{"compound": "NaEuPO4", "space_group": "Cmcm, No. 63", "method": "r²SCAN", "net magnetic moment [μB/atom]": 1.00}
{"compound": "Rh2WO7", "space_group": "P21/c", "method": "r2SCAN+rVV10", "largest atomic moment [μB]": 0.37, "magnetisation [T]": 0.00, "size of the spin polarisation at Fermi level [%]": 0.00, "lead of parallel spins over the best other order [meV per magnetic atom]": -13}
{"compound": "PtNiSi", "space_group": "P4/nmm, No. 129", "system": "indium replacing silicon (InSi), 1-in-8 replacement", "method": "r²SCAN", "density of states within about 0.4 eV of the Fermi level [states/eV per atom]": 0.183}
{"compound": "Ti2V2CN3", "space_group": "Cmmm", "method": "TM", "density of states within about 0.2 eV of the Fermi level [states/eV per atom]": 0.515}
{"compound": "Rb4PdPtH4", "space_group": "Cmmm, No. 65", "method": "PET-MAD-S 1.6 (machine-learned potential)", "lowest optical phonon at the zone centre (negative if imaginary) [cm⁻¹]": 37.69}
{"compound": "ZrMn3B2", "space_group": "P6/mmm, No. 191", "method": "r2SCAN + SOC", "orbital moments (spins along c, Zr) [μB]": -0.002}
{"compound": "FeNbS5", "space_group": "P21/m, No. 11", "system": "at 300 kelvin", "method": "r2SCAN+rVV10", "frequency below which heat is carried in 100 nm grains (50%) [cm-1]": 73, "frequency below which heat is carried in 100 nm grains (90%) [cm-1]": 214}
{"compound": "molybdenum(III) bromide (MoBr3)", "space_group": "P63/mcm, No. 193", "method": "r2SCAN+U+rVV10", "remark": "without LO-TO splitting", "highest zone-center phonon frequency [cm-1]": 259}
{"compound": "Y3Zn8Ga3", "space_group": "Immm", "method": "r²SCAN", "absorption of a small sphere in water (400 to 700 nm) [μm²/μm³]": 16, "absorption of a small sphere in water (700 to 1350 nm) [μm²/μm³]": 4.1}
{"compound": "indium sesquiselenide (In2Se3)", "space_group": "I41md, No. 109", "method": "r2SCAN and r2SCAN+rVV10", "electronic permittivity": 5.26, "ionic permittivity": 2.91, "refractive index": 2.29, "birefringence": 0.068, "reflectance below the gap": 0.154, "electronic polarisability [Å³ per formula unit]": 23.3, "expt.": "In2Se3 (phase not stated): electronic permittivity = 9.53"}
{"compound": "RbInBr2", "space_group": "Pmmn, No. 59", "method": "r2SCAN + SOC", "valence spin splitting [meV]": 0.00, "valence spin splitting coefficient α [eV Å]": 0.00, "conduction spin splitting [meV]": 0.00, "conduction spin splitting coefficient α [eV Å]": 0.00}
{"compound": "Sr2NiP2", "space_group": "C2/m, No. 12", "method": "r²SCAN", "permittivity at 633 nm (ε1)": 5.1, "permittivity at 633 nm (ε2)": 9.3}
{"compound": "AgMg2WO6", "space_group": "P21/c, No. 14", "method": "r²SCAN", "bulk over shear modulus": 2.00, "longitudinal sound speed [km/s]": 5.97, "transverse sound speed [km/s]": 3.27, "mean sound speed [km/s]": 3.65, "Debye temperature [K]": 484, "minimum lattice thermal conductivity [W/(m K)]": 1.4}
{"compound": "WNi15Al4", "space_group": "P4/mmm, No. 123", "method": "r²SCAN", "states at the Fermi level per eV per atom of its element (W 5d)": 0.46, "states at the Fermi level per eV per atom of its element (Ni 3d)": 0.45, "states at the Fermi level per eV per atom of its element (Al 3p)": 0.14}
{"compound": "Bi3(TeO6)(BO3)", "space_group": "P63", "system": "on the r2SCAN structure", "method": "G0W0@PBE", "calculated band gap [eV]": 4.27}
{"compound": "TaFe", "space_group": "Pm-3m, No. 221", "system": "parallel spin alignment", "method": "GGA-PBEsol", "net magnetic moment [μB/atom]": 0.46}
{"compound": "Sc5Mg2Ag2Zn", "space_group": "P4/mbm, No. 127", "method": "r²SCAN", "mean Bader basin volume (Sc) [Å³]": 15.1, "mean Bader basin volume (Mg) [Å³]": 18.1, "mean Bader basin volume (Ag) [Å³]": 37.3, "mean Bader basin volume (Zn) [Å³]": 34.9}
{"compound": "Ba3Mn4Zn4As4Te5", "space_group": "I-4m2, No. 119", "method": "HSE06", "calculated band gap [eV]": 0.00}
{"compound": "film of titanium digermanide on AlGaSb2(110)", "method": "r²SCAN", "interface energy [J/m²]": 1.13}
{"compound": "Ga3Al3P4Sb2", "space_group": "Cm", "system": "neutral Al vacancy (site 3 of 3), 36-atom cell", "method": "MGGAC", "remark": "doubtful", "calculated widest gap near the Fermi level [eV]": 0.502}
{"compound": "CeRh6Ge4", "space_group": "P-6m2, No. 187", "method": "r²SCAN", "shear modulus [GPa]": 81.6, "Young's modulus [GPa]": 214, "Poisson ratio": 0.31, "density [g/cm³]": 10.2, "hydrostatic bulk modulus [GPa]": 189, "universal anisotropy index": 0.09}
{"compound": "Pb2SeS", "space_group": "R-3m, No. 166", "method": "r²SCAN", "calculated band gap [eV]": 0.67, "expt.": "PbS0.5Se0.5 (alloy, Fm-3m): band gap = 0.33 eV (300 K)"}
{"compound": "NpOI(001) surface", "space_group": "P4/nmm, No. 129", "system": "outermost layer I, subsurface Np", "method": "r2SCAN+rVV10", "moment within spheres of topmost atoms (Np) [μB]": 3.36}
{"compound": "C28H32N2O4S4", "space_group": "P-1, No. 2", "method": "r2SCAN+rVV10", "electron density of states mass [m_e]": 15, "effective density of conduction states at 300 K [per cm³]": 1.5e+21, "distance to the next conduction band [eV]": 0.00, "hole mass [m_e]": 19, "hole density of states mass [m_e]": 12, "effective density of valence states at 300 K [per cm³]": 1.1e+21}
{"compound": "PdSnSe4", "space_group": "C2/m, No. 12", "system": "electron transport", "method": "r2SCAN + SOC", "remark": "The undoped crystal's own electrons and holes change the coefficient by 10 μV/K or more up to 10¹⁹ per cm³ at 300 K, up to 10²⁰ at 600 K and up to 10²⁰ at 900 K, and the second set's often at heavier doping and lower temperature too. Those values hang on the gap, and on giving electrons and holes the same relaxation time. r2SCAN usually makes a gap too narrow. HSE06 gives these bands a gap of 0.32 eV", "highest power factor over relaxation time (300 K) [×10¹⁰ W/(m K² s)]": 23, "highest power factor over relaxation time (600 K) [×10¹⁰ W/(m K² s)]": 60, "highest power factor over relaxation time (900 K) [×10¹⁰ W/(m K² s)]": 81}
{"compound": "BaSrNi2Zn2Si2Ge2", "space_group": "P2, No. 3", "system": "2/2 SL", "method": "r²SCAN", "volume [Å³/atom]": 18.8}
{"compound": "BaInN", "space_group": "C2/m, No. 12", "method": "r2SCAN+rVV10", "plasma frequency [eV]": 2.02, "rms Fermi velocity [×10⁵ m/s]": 4.03, "resistivity times mean free path [×10⁻¹⁶ Ω m²]": 51.8, "lowest plasma frequency [eV]": 1.09, "highest plasma frequency [eV]": 2.39, "resistivity times mean free path along best axis [×10⁻¹⁶ Ω m²]": 36.7}
{"compound": "FeVTe4", "space_group": "Pmn21, No. 31", "method": "r2SCAN+rVV10", "electrons per atom (filled shells, Te 5p)": 4.3, "band centre from the Fermi level (filled shells, Te 5p) [eV]": -3.18}
{"compound": "Ba7Sn(BO3)6", "space_group": "R-3, No. 148", "method": "r²SCAN", "highest mode slope [cm-1/GPa]": 3.1, "highest mode Gruneisen parameter": 0.16, "least Gruneisen parameter of modes from 50 cm-1": -0.07, "bulk modulus [GPa]": 66}
{"compound": "Pb2Zn3S5", "space_group": "R3m, No. 160", "method": "GW (G0W0@r2SCAN)", "calculated band gap [eV]": 1.39}
{"compound": "NaGaSeS", "space_group": "I212121, No. 24", "method": "r2SCAN+rVV10 shifted to the HSE06 gap", "refractive index at 589 nm (along a)": 2.32, "refractive index at 589 nm (along b)": 2.33, "refractive index at 589 nm (along c)": 2.26}
{"compound": "MnHf8Te6", "space_group": "Pmmn, No. 59", "method": "r2SCAN+rVV10", "volume [Å³/atom]": 24.8}